Calculated properties

crystal & symmetry & case & functional & isotropic Poisson ratio (VRH) & longitudinal sound velocity v$_l$ (polycrystalline) [km s⁻¹] & transverse elastic wave velocity in the polycrystal [km s⁻¹] & Debye temperature derived from elastic moduli [K] & measured \\
\hline
cadmium telluride & - & biaxial ε$_∥$ = -1.5%, (110) plane & PBEsol & 0.360 & 3.275 & 1.530 & 158.6 & unstrained CdTe (F-43m): Debye temperature = 161 K (calorimetric, low-temperature heat capacity); unstrained CdTe (zincblende, F-43m): Poisson's ratio = 0.41, longitudinal speed of sound = 3.4 km/s (300 K), transverse speed of sound = 1.7 km/s (300 K) \\
half-Heusler ScPdSb & F-43m & - & PBEsol & 0.301 & 4.971 & 2.652 & 320.9 & - \\
ZnAl2O4 spinel & Fd-3m & - & PBEsol & 0.283 & 8.620 & 4.741 & 743.3 & - \\
cubic boron arsenide & F-43m & biaxial ε$_∥$ = -2.4%, (001) plane & PBEsol & 0.177 & 7.950 & 4.981 & 691.5 & unstrained BAs (F-43m): Debye temperature = 668 K (single crystal, calorimetric, low-temperature heat capacity); unstrained BAs (cubic, F-43m): Poisson's ratio = 0.22 \\